rhombohedral CmGe26Si26P [R3m] / DFT-r2SCAN / volume: 21.6 Å³/atom
orthorhombic AuBaScTe3 [Cmcm] / DFT-HSE06 / volume: 30.4 Å³/atom
monoclinic CrMo4V8 [C2/m] / DFT-r2SCAN / volume: 13.8 Å³/atom
Co3CuAl2 [P3m1], at 1.5 GPa / DFT-r2SCAN (remark: doubtful) / volume: 12.0 Å³/atom
Pt2Mo-type MoNi2 / r²SCAN+rVV10 / volume: 11.9 Å³/atom
triclinic Al8FO27Ta6 [P1] / DFT-r2SCAN / volume: 10.2 Å³/atom
orthorhombic DyPdSn [Pnma] / DFT-r2SCAN / volume: 21.9 Å³/atom [observed: volume 21.63 Å³/atom (diffraction)]
cubic As12Co4Na [Im-3] / DFT-r2SCAN / volume: 16.6 Å³/atom
RuGe2Al6 [P-62m] / HSEsol / volume: 16.1 Å³/atom
rhombohedral Cu2LaNi [R3m] / vdW-DF-cx / volume: 17.4 Å³/atom
monoclinic AmFMo2O7 [P2/c] / DFT-r2SCAN / volume: 15.5 Å³/atom
Y2(AsO4)(PO4) [I-4m2] / DFT-r2SCAN / volume: 12.6 Å³/atom
Ag7Zn5In [Imm2] / DFT-r2SCAN / volume: 16.8 Å³/atom
Ca5Sn3H [I4/mcm] / DFT-r2SCAN / volume: 27.7 Å³/atom
tetragonal CrO6Rh2 [P42/mnm] / DFT-r2SCAN / volume: 10.1 Å³/atom
orthorhombic AuCuK2O4 [Amm2] / DFT-r2SCAN / volume: 18.3 Å³/atom